First-principles data

C10H9O3N2Cl·H2O (P1) was studied in r2SCAN+rVV10, where its per-atom electron population of the occupied C(2p) states equals 2.6, its DOS-weighted average of E − E_VBM over occupied C 2p states equals -4.70 eV, its per-atom electron population of the occupied H(1s) states equals 0.6, its DOS-weighted average of E − E_VBM over occupied H 1s states equals -5.76 eV, its per-atom electron population of the occupied O(2p) states equals 4.8 and its DOS-weighted average of E − E_VBM over occupied O 2p states equals -3.54 eV.
tetragonal AsZr2 (I4/mmm, no. 139) was studied in SevenNet-l3i5 (machine-learned potential), where its lowest zone-centre optic mode frequency (negative when imaginary) equals 99.57 cm⁻¹.
a film of cubic NdCd (100) on orthorhombic cesium sulfide (100) was studied in r2SCAN+rVV10 (remark: this method failed a lab check: work of separation), where its work of separation (WoS) equals 0.43 J/m².
hexagonal AsBaPd (P6_3/mmc, no. 194) was studied in r2SCAN+rVV10, where its reflectance at a wavelength of 450 nm equals 41 %, its reflectance at a wavelength of 550 nm equals 46 %, its reflectance at a wavelength of 633 nm equals 41 % and its reflectance at a wavelength of 650 nm equals 40 %.
Within r2SCAN meta-GGA, cubic Sc2Se4Zn (Fd-3m, no. 227) is found to have an electric field gradient Vzz at Zn of 0.00 ×10²¹ V/m², an electric field gradient Vzz at Sc of 0.77 ×10²¹ V/m², an EFG asymmetry (Sc) of 0.00, a Sc NQCC (absolute value) of 4.08 MHz, a maximum scandium nuclear quadrupole resonance (NQR) frequency of 0.874 MHz and an electric field gradient Vzz at Se of 12.1 ×10²¹ V/m².
Within r2SCAN meta-GGA, LaNi4Ga8 (I4/mmm) is found to have a real part of the relative permittivity at 633 nm of 1.1 and an imaginary part of the dielectric function at 633 nm of 21.
Within r2SCAN+rVV10, monoclinic CuInMg2Se4 (Cm, no. 8) is found to have an electron effective mass m* of 0.12 m_0.
a β-Al0.25In0.5Ga1.25O3/β-Al1.25In0.25Ga0.5O3 heterostructure, strained to β-Ga2O3 (010) was studied in a dielectric-dependent hybrid with spin–orbit coupling (remark: this method failed a lab check: barrier for holes), where its ΔEv (β-Al0.25In0.5Ga1.25O3 relative to β-Al1.25In0.25Ga0.5O3) equals 0.250 eV.
Within MACE-MPA-0 (machine-learned potential), TiTaGaC (P-3m1) is found to have a lowest zone-centre optic mode frequency (negative when imaginary) of 73.54 cm⁻¹.
Within r2SCAN+rVV10, C14H32I4P2Se2 (P-1) is found to have an elastic stiffness constant C44 of 7.4 GPa, an elastic stiffness constant C55 of 5.0 GPa, an elastic stiffness constant C66 of 5.5 GPa, an elastic stiffness constant C14 of 0.5 GPa, an elastic stiffness constant C15 of 0.1 GPa and an elastic stiffness constant C16 of 1.7 GPa.
Within r2SCAN with spin–orbit coupling, electrons in CsLuS2 (R-3m) is found to have a thermopower S with 1e+18 carriers/cm³ at 900 K of -650 μV/K, a thermopower S with 1e+19 carriers/cm³ at 900 K of -452 μV/K, a thermopower S with 1e+20 carriers/cm³ at 900 K of -258 μV/K and a thermopower S with 1e+21 carriers/cm³ at 900 K of -97 μV/K.
Within r2SCAN meta-GGA, orthorhombic AgAl2Pd8 (Immm, no. 71) is found to have a free-carrier plasma energy without interband screening of 4.25 eV, a minimum principal-axis bare plasma energy ħω_p,min of 4.19 eV, a −Re(ε)/Im(ε) at a wavelength of 633 nm of 0.37, a solar absorptance at zero transmittance of 35 %, a luminous transmittance of a 10 nm thick film of 24 % and an energy width ΔE of the hyperbolic window of 0.00 eV.
Within r2SCAN meta-GGA, NbVMn2 (Pmma) is found to have a V/N of 14 Å^3/atom.
Within r2SCAN+rVV10, monoclinic P5Rb3S18Zr2 (Cc, no. 9) is found to have an elastic stiffness constant C46 of -0.3 GPa.
Within r2SCAN meta-GGA, rhombohedral Al2S6Zn3 (R3, no. 146) is found to have an energy above the convex hull of 25 meV/atom, an atomization energy per atom of 3.76 eV per atom and a theoretical density of 3.22 g cm⁻³.
tetragonal Hf3Te2 (I4/mmm, no. 139) (+1.5% biaxial strain in the (001) plane) was studied in r2SCAN+D3(BJ), where its DOS within ~0.2 eV of EF equals 0.474 states/eV per atom, its energy relative to the unstrained structure equals 7.528 meV/atom and its average in-plane stress (σxx + σyy)/2 (tensile > 0) equals 3.257 GPa.
L12 AuCu3 (Pm-3m, no. 221) was studied in HSE06 hybrid DFT, where its DOS within ~0.4 eV of EF equals 0.220 states/eV per atom.
LaZrNbN3 (P21/m) was studied in r2SCAN meta-GGA, where its Zr NQCC (absolute value) equals 19.6 MHz, its maximum zirconium nuclear quadrupole resonance (NQR) frequency equals 5.66 MHz, its electric field gradient Vzz at Nb equals 1.58 ×10²¹ V/m², its EFG asymmetry (Nb) equals 0.80, its Nb NQCC (absolute value) equals 12.3 MHz and its maximum niobium nuclear quadrupole resonance (NQR) frequency equals 1.93 MHz.
monoclinic PtSSe (P2/m, no. 10) (P2/m order with 67% unlike pairs) was studied in HSE06+D3, where its lattice parameter a equals 6.239 Å, its unit cell dimension b equals 3.602 Å, its c lattice constant equals 11.14 Å, its theoretical density equals 8.251 g cm⁻³, its mean nearest-neighbour (NN) spacing equals 2.408 Å and its lattice angle β of the conventional cell equals 100.2 deg.
Within PET-MAD-S 1.6 (machine-learned potential), monoclinic CaI4Tl2 (C2/m, no. 12) is found to have a formation enthalpy of -1.4 eV per atom.
Within r2SCAN+rVV10 shifted to the HSE06 gap, Sr4Bi2S (I4/mmm) is found to have a RI (long-wavelength limit) of 3.05, an ion-clamped dielectric constant of 9.27, a real refractive index (589 nm) of 3.57, a long-wavelength refractive-index anisotropy of 0.169, a Δn(589 nm) of 0.059 and a direct absorption onset at α = 1 μm⁻¹ of 1.13 eV.
As2TeSe2 (C2/m) was studied in HSE06 with spin–orbit coupling, where its 600 K conductivity-to-relaxation-time ratio (undoped) equals 0.0013 ×10¹⁸ per Ω m s and its 900 K conductivity-to-relaxation-time ratio (undoped) equals 0.046 ×10¹⁸ per Ω m s.
Within HSE06 hybrid DFT, a Sn-on-Al substitution in a-Al25Hf12.5O62.5 (mean over sites) (remark: this method missed its lab check; a learned potential made the glass) is found to have a vertical (Franck–Condon) -1 → 0 transition level above the VBM of 1.20 eV and a vertical (Franck–Condon) -1 → 0 transition level below the CBM of 4.53 eV.
tetragonal La2MnRaS5 (I4/mcm, no. 140) was studied in r2SCAN+rVV10, where its energy above the convex hull equals 0.0 meV/atom, its atomization energy per atom equals 5.45 eV per atom, its theoretical density equals 5.35 g cm⁻³ and its formation energy per atom including spin-orbit coupling equals -2.228 eV per atom.
Within r2SCAN+DMFT at 600 K with J = 0.95 eV and a fixed double counting, paramagnetic, hexagonal MnOs3 (P6_3/mmc, no. 194) (j: 0.95, double counting: fixed, bands: r2scan, kelvin: 600) is found to have a gap in the paramagnetic DMFT spectral function of 0.0 eV, a DMFT quasiparticle mass enhancement m*/mb of 1.30, a DMFT Sommerfeld coefficient per mole of formula units of 9.8 mJ/(mol K²), a largest PM-state long-lived site magnetic moment along one axis calculated with DMFT of 0.60 Bohr magnetons and a maximum instantaneous local moment along a single axis (DMFT) of 2.22 Bohr magnetons.
In experiments on B2CoO6Sr2 (C2/m), the band gap is 3.5 eV (powder, UV-vis diffuse reflectance). monoclinic B2CoO6Sr2 (C2/m, no. 12) was studied in HSE06 hybrid DFT, where its calculated band gap equals 4.7 eV.
rhombohedral AuLaSSn (R-3m, no. 166) was studied in r2SCAN+rVV10, where its D(EF) with spin-orbit interaction equals 0.30 per eV per atom.
Within r2SCAN meta-GGA, monoclinic Cu5PdPt6 (P2/m, no. 10) is found to have an ωp of 4.97 eV, a square root of the mean-square Fermi velocity of 3.86 ×10⁵ m/s, a bulk resistivity × electron mean free path of 9.07 ×10⁻¹⁶ Ω m², a lowest plasma frequency ωp of 4.06 eV, a maximum Drude plasma frequency of 5.64 eV and a product of bulk resistivity and mean free path (ρ0λ) along the optimal axis of 7.37 ×10⁻¹⁶ Ω m².
Within HSE06 hybrid DFT, triclinic F2Mg3N2O2Se6Y6 (P-1, no. 2) is found to have a calculated minimum direct energy gap of 2.81 eV.
Within DD-RSH-CAM, a H vacancy defect in triclinic C2H8NNaO6P2 (P-1, no. 2) (site 2i at 0.25 0.92 0.98) is found to have a (−/+) CTL above the VBM of 3.68 eV and a (−/+) CTL below the CBM of 6.19 eV.
monoclinic Cr2GaO8Rb (C2/m, no. 12) was studied in r2SCAN meta-GGA, where its Fröhlich polaron constant α of conduction electrons equals 6.26 and its average energy of the polar longitudinal-optic modes equals 46 meV.
Within r2SCAN meta-GGA, ScPd5Sn (P4/mmm) is found to have a reflectance at a wavelength of 450 nm of 56 %, a reflectance at a wavelength of 550 nm of 61 %, a reflectance at a wavelength of 633 nm of 62 % and a reflectance at a wavelength of 650 nm of 62 %.